When BaSr8 (C2/m) is calculated with r2SCAN, the Ba-site field-gradient asymmetry parameter is 0.45. We ran r2SCAN with HSE06 band edges on nitrogen incorporated on the oxygen sublattice (N_O) in ordered Hf0.75Zr0.25O2 (P1, No. 1) (1a position (0.81, 0.75, 0.74), optimal growth conditions for forming this defect) and found that its defect formation enthalpy with the Fermi energy at midgap is 1.01 eV. We ran r2SCAN on sodalite (Na4Al3Si3O12Cl) (remark: signs depend on the cell's orientation) and found that its r41 Pockels coefficient is -0.11 pm/V. When MgTiO3 perovskite (Pnma, No. 62) is calculated with evGW@r2SCAN, the median of the energy distribution of optical transitions is 8.817 eV. When Fe2O3 (R-3c) is measured, the volume is 10.06 Å³/atom (diffraction). We ran HSE06 on Fe2O3 (Pnnm, No. 58) and found that its volume is 16 Å³ per atom. We ran r2SCAN on Hf2ZrMo (P4/mmm) and found that its g(EF) is 1.49 per eV per atom. When Zn5Se2Te3 (I-4m2) is calculated with MVS, the conduction-band effective mass is 0.21 m_e. When oxygen incorporated on the nitrogen sublattice (O_N) (site 1 of 5) in Ti2Nb4CN5 (P1, No. 1) (sublattice concentration 1/15) is calculated with r2SCAN, the energy of substitution is -1.7 eV.